First-principles data

When hole-type charge carriers in monoclinic In4SiS4 in Cc is calculated with r2SCAN+SOC (remark: The undoped crystal's own electrons and holes change the coefficient by 10 μV/K or more up to 10¹⁸ per cm³ at 900 K, and the second set's often at heavier doping and lower temperature too. Those values hang on the gap, and on giving electrons and holes the same relaxation time. r2SCAN usually makes a gap too narrow. HSE06 gives these bands a gap of 1.18 eV), the S (900 K, doping 1e+18 cm⁻³) is 439 μV K⁻¹, the S (900 K, doping 1e+19 cm⁻³) is 469 μV K⁻¹, the S (900 K, doping 1e+20 cm⁻³) is 277 μV K⁻¹ and the S (900 K, doping 1e+21 cm⁻³) is 97 μV K⁻¹.
We ran r2SCAN+rVV10 on a tetragonal Ca4Sb2O(001)/cubic ScPtSb(100) stack and found that its work of interfacial separation is 1.56 J/m2, its minimum atom–atom distance between film and substrate is 2.92 Å and its interfacial dipole energy is -1.54 eV.
We ran r2SCAN+rVV10 on C4H12N2O13Sr2 in P-1 and found that its energy above the convex hull is 336 meV per atom, its E_coh per atom is 4.42 eV/atom and its density is 2.26 g/cm3.
We ran r2SCAN+rVV10 on tetragonal Rb2Mg2InCl7 in I4/mmm and found that its energy above the convex hull is 25 meV per atom, its E_coh per atom is 3.49 eV/atom and its density is 3.05 g/cm3.
We ran r2SCAN meta-GGA on orthorhombic WFeIr2 in Pmmm and found that its average QTAIM atomic volume of W is 12.8 Å^3, its average QTAIM atomic volume of Fe is 9.9 Å^3 and its average QTAIM atomic volume of Ir is 16.8 Å^3.
We ran r2SCAN+U on orthorhombic Ba2Mn2O5 in Pbam and found that its antiferromagnetic ordering temperature is 226 K, its molecular-field ordering temperature is 396 K, its Curie–Weiss temperature is 182 K, its energy span of the magnon dispersion is 88 meV, its maximum magnon velocity is 11 km s⁻¹ and its lowest spin-wave speed c_min is 5.2 km s⁻¹.
When a cubic LiZnN(110)/monoclinic InNbO4(010) stack is calculated with r2SCAN+rVV10, the work of interfacial separation is 1.43 J/m2, the minimum atom–atom distance between film and substrate is 1.89 Å and the interfacial dipole energy is -0.83 eV.
When orthorhombic Sr3TeO4I2 in Amm2 is calculated with r2SCAN meta-GGA, the average electron effective mass is 0.98 m_0.
When orthorhombic ZnGeN2 in Pna2_1 (at 300 K) is calculated with r2SCAN meta-GGA, the third-order force as a percentage of the second-order force for classical thermal displacements is 14, the four-phonon percentage of the total scattering rate of heat-carrying phonons is 4 and the wave-like tunneling share of κL in percent is 0.00.
When tetragonal Sc2ZrRh3 in P4/mmm is calculated with r2SCAN meta-GGA, the average QTAIM atomic volume of Sc is 10.3 Å^3, the average QTAIM atomic volume of Zr is 13.1 Å^3 and the average QTAIM atomic volume of Rh is 22.8 Å^3.
When the (110) surface of Ag3PS4 in Pmn21 (ending in Ag over AgS2, from the bulk band edges) is calculated with r2SCAN meta-GGA, the conduction band minimum below the vacuum level is 3.95 eV.
We ran SevenNet-0 (machine-learned potential) on monoclinic CaCu3Si2 in C2/m and found that its heat of formation is -0.32 eV/atom.
We ran HSE06+SOC on electrons as charge carriers in monoclinic Sr5Ca3Si4 in Pm and found that its maximum PF/τ at 300 K with a Seebeck coefficient of at least 100 μV/K in magnitude is 3.0 ×10¹⁰ W/(m K² s), its maximum PF/τ at 600 K with a Seebeck coefficient of at least 100 μV/K in magnitude is 9.5 ×10¹⁰ W/(m K² s) and its maximum PF/τ at 900 K with a Seebeck coefficient of at least 100 μV/K in magnitude is 30 ×10¹⁰ W/(m K² s).
When orthorhombic LaY2Ag2 in Cmcm is calculated with r2SCAN meta-GGA, the 4d orbital population per Ag atom (occupied states) is 9.7 and the occupied Ag 4d band center relative to the Fermi level is -5.13 eV.
When monoclinic YCl3 in C2/m is calculated with r2SCAN+rVV10, the Y-projected ⟨ωph⟩ is 151 1/cm and the Cl-projected ⟨ωph⟩ is 165 1/cm.
When Ba3BiO6 in P21/c is calculated with r2SCAN meta-GGA, the bulk modulus B is 82 GPa.
We ran r2SCAN+SOC on triclinic C10H21Cl2N3OPt in P-1 and found that its valence-band spin-splitting energy is 0.00 meV, its k-linear spin-splitting coefficient of the valence band is 0.00 eV Å, its spin-splitting energy ΔE (CB) is 0.00 meV and its conduction-band spin-splitting coefficient α is 0.00 eV Å.
We ran rVV10 on a P-for-S substitution (P_S) in trigonal In6Se5S in P3m1 (1 in 4) (remark: doubtful) and found that its total spin moment per cell is 0.333 Bohr magnetons and its largest local magnetic moment (spin contribution) is 0.062 Bohr magnetons.
We ran r2SCAN meta-GGA on tetragonal Zr4Cu in I4/m and found that its real part ε1 of the complex permittivity for 633 nm light is -3.8 and its optical dielectric constant (imaginary part, 633 nm) is 21.
When monoclinic Nb5Ru4B in P2/m is calculated with r2SCAN meta-GGA, the heat of formation is -0.38 eV/atom.
When orthorhombic Ba3Cu11 in Immm is calculated with r2SCAN meta-GGA, the width of the photon-energy range with hyperbolic dispersion is 0.00 eV and the average interband dielectric loss factor ε″ over the 800–2500 nm band is 35.
When monoclinic Ni3Pt in C2/m is calculated with r2SCAN meta-GGA, the stiffness matrix element C44 is 127 GPa, the stiffness matrix element C55 is 101 GPa, the stiffness matrix element C66 is 83.9 GPa, the stiffness matrix element C15 is 5.8 GPa, the stiffness matrix element C25 is 24.6 GPa and the stiffness matrix element C35 is -46.2 GPa.
We ran HSE06 hybrid DFT on orthorhombic Al2VO4 in Pmmn and found that its theoretical minimum direct band gap is 1.78 eV, its density is 4.21 g/cm3 and its energy above the lowest-energy combination of other phases is 19 meV per atom.
When an Ir-for-Co substitution (Ir_Co) in cubic La3CoSn in Pm-3m (1 in 8) is calculated with DFT (PBEsol) (remark: doubtful), the ΔE_sub is -0.43 eV.
We ran r2SCAN meta-GGA on a single tin impurity atom in rutile-type IrO2 (remark: it replaces Ir; with a chemical potential of -0.65 eV for the replaced atom) and found that its solution energy referenced to the solute's elemental chemical potential is -2.75 eV.
Experimentally, KH2PO4 (I-42d) has an optical gap of 7.0 eV (approximate one-photon absorption edge). Experimentally, KH2PO4 (tetragonal paraelectric, I-42d) has a band gap of 7.6 eV. When triclinic KH2PO4 in P-1 is calculated with HSE06 hybrid DFT, the theoretical minimum direct band gap is 7.12 eV and the theoretical fundamental gap including spin–orbit effects is 7.12 eV.
When tetragonal Sr6ZnGa in I4/mmm is calculated with r2SCAN meta-GGA, the stiffness matrix element C11 is 33.0 GPa, the stiffness matrix element C12 is 11.7 GPa, the stiffness matrix element C13 is 10.7 GPa, the stiffness matrix element C33 is 30.5 GPa, the stiffness matrix element C44 is 11.5 GPa and the stiffness matrix element C66 is 19.0 GPa.
When Zr6Cu5Al in Immm is calculated with r2SCAN meta-GGA, the mean atomic volume is 17.7 Å³/atom.
We ran r2SCAN meta-GGA on CuAl5Se8 in F-43m and found that its copper electric field gradient (Vzz) is 0.00 ×10²¹ V/m².
When monoclinic C8H6Cl2HgN4 in P2/c is calculated with r2SCAN+rVV10, the 1s orbital population per H atom (occupied states) is 0.7, the occupied H 1s band center relative to the valence band maximum is -6.15 eV, the 3p orbital population per Cl atom (occupied states) is 5.6 and the occupied Cl 3p band center relative to the valence band maximum is -1.46 eV.
When rhombohedral YCr2AlO6 in R3 (R3 order with 50% unlike pairs) is calculated with PET-OMat-S+D3(BJ) (machine-learned potential) (remark: not the ground state), the relative energy vs. the R3 ordering with 100% heteroatomic pairs is -10.92 meV per atom.
When trigonal CuSBr in P-3m1 is calculated with r2SCAN+rVV10, the average QTAIM atomic volume of Cu is 11.1 Å^3, the average QTAIM atomic volume of S is 19.8 Å^3 and the average QTAIM atomic volume of Br is 29.1 Å^3.